r2SCAN+rVV10 predicts that amorphous Te-Ge (33 at.% Ge, balance Te) (remark: a learned potential made the glass) has a harmonic lattice specific heat CV at 100 K of 0.181 J/(g K), a harmonic lattice specific heat CV at 150 K of 0.203 J/(g K), a harmonic lattice specific heat CV at 200 K of 0.213 J/(g K), a harmonic lattice specific heat CV at 250 K of 0.218 J/(g K), a harmonic lattice specific heat CV at 300 K of 0.221 J/(g K) and a harmonic lattice specific heat CV at 400 K of 0.224 J/(g K).
r²SCAN predicts that Ag1 Ca2 Ge4 Pd3 (No. 115) has a width of the hyperbolic region of 0.00 eV and an interband ε2 averaged over 800–2500 nm of 37.
r²SCAN predicts that La1 Mg7 (No. 187) has a lanthanum electric field gradient (Vzz) of 3.63 ×10²¹ V/m², a La quadrupolar asymmetry parameter ηQ of 0.00, an abs(CQ) for La of 18.1 MHz and a frequency of the uppermost La NQR line of 3.87 MHz.
HSE gives C3 Fe6 N2 (No. 166) (remark: doubtful: a missing or small moment may come from starting with too little spin, or none) an average DOS within approximately ±0.4 eV of the Fermi level of 0.256 states/eV per atom.
r2SCAN+rVV10 gives CuPt-ordered InSb0.5As0.5 an abs(CQ) for As of 22.2 MHz and a frequency of the uppermost As NQR line of 11.1 MHz.
GGA-PBEsol gives ordered Zr0.25Ti0.75Mn2 (No. 156) a volume of 12.6 A^3/atom.
r2SCAN+U predicts that RbBiMnF6 (P312) has a distance to the convex hull of 90 meV per atom, a ρ_calc of 4.30 g/cm3 and a formation energy with SOC of -2.707 eV per atom.
r²SCAN predicts that Mg4Pd2AgAu (R-3m) has a bulk elastic modulus of 92 GPa.
HSE gives Cl8 Mg3 Mn1 (No. 166) a theoretical band gap Eg of 5.41 eV.
r2SCAN+rVV10 predicts that P6_3/mmc titanium silicon carbide (0001) on Ibam silicon disulfide (100) has a minimum distance across the interface d_min of 2.32 Å and an interfacial dipole of 0.0605 eV.
HSE06+SOC gives Ag1 Se3 Te1 (No. 12) a thermopower S at 300 K (undoped, direction of third-highest electrical conductivity) of -287 μV/K, a thermopower S at 600 K (undoped, direction of third-highest electrical conductivity) of -222 μV/K and a thermopower S at 900 K (undoped, direction of third-highest electrical conductivity) of -208 μV/K.
GGA-PBEsol predicts that Te (R-3) (at 0.5 GPa) has a volume of 32.3 A^3/atom. Experiment gives Te (P3121) at ambient pressure a volume of 33.99 Å³/atom (diffraction).
GGA-PBEsol predicts that Rb3 Sb2 Sm1 (No. 72) has a PBEsol energy gap between non-f states at the valency found in the Hubbard-I limit of 0.9 eV.
r2SCAN shifted to the HSE06 gap predicts that AgPdPtO4 (Imma) has a theoretical offset of the absorption onset above the band gap of 0.34 eV, a direct absorption edge (α = 10 μm⁻¹) of 2.10 eV and an ideal PCE at 0.5 μm absorber thickness (direct transitions only) of 19.1 %.
r²SCAN gives La3Tl (Pm-3m) an imaginary part of the dielectric constant due to interband transitions at 0.5 eV of 62, an imaginary part of the dielectric constant due to interband transitions at 0.75 eV of 50, an imaginary part of the dielectric constant due to interband transitions at 1 eV of 44, an imaginary part of the dielectric constant due to interband transitions at 1.25 eV of 41, an imaginary part of the dielectric constant due to interband transitions at 1.5 eV of 34 and an imaginary part of the dielectric constant due to interband transitions at 2 eV of 23.
r²SCAN predicts that B3 H12 K1 Sr1 (No. 33) has an electron Fröhlich coupling constant of 8.54, a hole polaron coupling constant (Froehlich alpha) of 11.2 and a mean longitudinal optical phonon energy of 32 meV.